According to r2SCAN meta-GGA, rhombohedral MgB9N [R-3m] has a slope of the VB edge energy vs. temperature at T = 300 K in a fixed cell of 0.16 meV/K, a ZPR_v at fixed lattice constants of 104 meV and a valence band edge shift at 300 K (fixed lattice) of 129 meV.
At the r2SCAN+rVV10 with HSE06 band edges level, the P63/mmc MoTe2(0001)/Pnma MoO3(100) heterojunction shows a VBO (MoTe2 relative to MoO3) of 2.81 eV and a CBO (MoTe2 relative to MoO3) of 0.811 eV.
According to r2SCAN+rVV10, Cs3TaTe2S2 [Fmm2] has a calculated direct gap Eg,dir with spin-orbit coupling included of 2.17 eV.
At the r2SCAN meta-GGA level, FePt [Pm-3m] (remark: not the ground state) shows a near-Fermi-level density of states (DOS, window half-width ≈ 0.2 eV) of 1.108 states/eV per atom, a mean carrier speed at the Fermi energy of 3.708 10⁵ m/s, a spin polarization near the Fermi level of -72.59 %, a maximum local spin moment of 3.290 μ_B and a ΔE (vs. P4/mmm phase) of 158.7 meV atom⁻¹. In the lab, FePt (chemically ordered) shows an ordered moment of 2.8 μB (for Fe, neutron diffraction).
According to rev-vdW-DF2, monoclinic NaBa2Cu3S5 (sodium barium copper sulfide) [C2/m] has a volume of 21.1 Å³/atom. In experiments on it, the volume is 21.35 Å³/atom (293 K, diffraction).
According to r2SCAN+U, wolframite-type MnMoO4 (for T = 300 K) has a median MFP of heat-carrying phonons of 12 nm, a median speed of heat-carrying phonons of 3.0 km/s and a median lifetime of the phonons responsible for heat conduction of 3.7 ps.
According to r2SCAN with HSE06 band edges, Mg on Al's site in GaAl7O12 [R-3] (site 18f at 0.0 0.5 0.15) (remark: further charges may be stable) has an emission FWHM at 300 K for electron capture in charge state 0 of 0.80 eV.
At the r2SCAN meta-GGA level, BaCa2Y6O12 [P-6] (at 600 K) shows a phonon frequency at 50% of cumulative κ_lat (grain size 100 nm) of 82 1/cm and a phonon frequency at 90% of cumulative κ_lat (grain size 100 nm) of 234 1/cm.
According to r2SCAN with HSE06 band edges, a F dopant on an O site (F_O) in hexagonal Ba3(BO3)As [P63/mmc] has a trap level Et − Ev (−/+) of 1.95 eV and a trap depth Ec − Et (−/+) of 0.35 eV.
At the r2SCAN meta-GGA level, dilute-limit Rh incorporation in trigonal V6C5 (remark: it replaces V; with a chemical potential of -1.21 eV for the replaced atom) shows a heat of solution with respect to the pure elemental solute of 1.67 eV.
According to WC, orthorhombic In5N2PSb2 [Imm2] (remark: doubtful: it includes the strain energy of another functional's geometry) has an E_form of 0.08 eV/atom.
At the vdW-DF2 level, orthorhombic intermetallic BaAlAuGa2 [Imm2] shows a volume of 25.9 Å³/atom.